DFT results

With PBEsol+DMFT, we obtain for HfTa2NbC3 in R3m an electronic heat capacity coefficient of 14.021 mJ/(mol K²). Calculations on rhombohedral LaNiO3 (ε_biax = +1.5% in the (0001) plane) with PBEsol+DMFT yield an electronic heat capacity coefficient of 10.345 mJ/(mol K²). When LaNiO3 (R-3c) is measured, the Sommerfeld coefficient is 11.7 mJ/(mol K²) (on a single crystal). Calculations on TiAl3-type VPt3 (ε_biax = +3% in the (100) plane) with PBEsol+DMFT yield an electronic heat capacity coefficient of 16.684 mJ/(mol K²). Calculations on IrCo3GeSi3 in R3 with PBEsol+DMFT yield an electronic heat capacity coefficient of 3.912 mJ/(mol K²).